formula & space group & system & lab value & method & result \\
\hline
monoclinic Pb7Bi4Se13 & C2/m & - & a = 13.991, b = 4.262, c = 23.432 Å (300 K, on the paper's own axes) & DFT (r2SCAN) & unit cell dimension a 14.201 Å; lattice parameter b 4.254 Å; c-axis lattice parameter 23.876 Å; unit cell parameter beta 96.79 degrees \\
tetragonal NbW3Mo2 & P4/mmm & substitutional vanadium impurity at the W site (next to 8 W), 1-in-12 replacement & - & DFT (r2SCAN) & unit cell dimension a 3.171 Å; c-axis lattice parameter 9.549 Å; average distance from the dopant site to its 8 nearest neighbors 2.730 Å; atomic volume change ΔΩ/Ω0 -0.678 % \\
copper(II) aluminate spinel & - & uniaxial [111] strain of +1% & unstrained CuAl2O4 (spinel, Fd-3m): a = 8.079 Å (quenched from 1173 K, X-ray diffraction), density 4.6 g/cm³ (X-ray density) & DFT (PBEsol) & unit cell dimension a 8.094 Å; crystallographic density Dx 4.548 g/cm^3; mean nearest-neighbor separation 1.918 Å; minimum first-shell distance around O 1.907 Å; maximum distance from O to its first-shell neighbors 1.958 Å; average lateral strain -0.321 % \\
PtAs2 & Pa-3 & - & a = 5.968 Å (pyrite, 298 K, X-ray diffraction) & vdW-DF2 & unit cell dimension a 6.294 Å \\
monoclinic Mg5Pd6Sn & P2/m & substitutional Au impurity at the Pd site (AuPd) (next to 7 Mg, 6 Pd and 1 Sn), 1-in-12 replacement & - & DFT (r2SCAN) & unit cell dimension a 4.545 Å; lattice parameter b 6.292 Å; c-axis lattice parameter 7.152 Å; average distance from the dopant site to its 14 nearest neighbors 2.964 Å; atomic volume change ΔΩ/Ω0 0.996 % \\
V4Ni5 & I4/mmm & - & - & DFT (r2SCAN) & unit cell dimension a 7.905 Å; c-axis lattice parameter 3.320 Å \\
α-Ga2O3 & R-3c & Se substituting for Ga, 1 in 16 & - & hybrid DFT (HSE06) & unit cell dimension a 5.019 Å; c-axis lattice parameter 13.51 Å; average distance from the dopant site to its 6 nearest neighbors 2.248 Å; atomic volume change ΔΩ/Ω0 2.015 % \\
K2TiN2 & P-3m1 & +2.4% biaxial strain in the (0001) plane & - & DFT (r2SCAN) & unit cell dimension a 3.251 Å; c-axis lattice parameter 10.54 Å; crystallographic density Dx 2.651 g/cm^3; mean nearest-neighbor separation 2.336 Å; minimum first-shell distance around K 2.623 Å; maximum distance from K to its first-shell neighbors 2.623 Å \\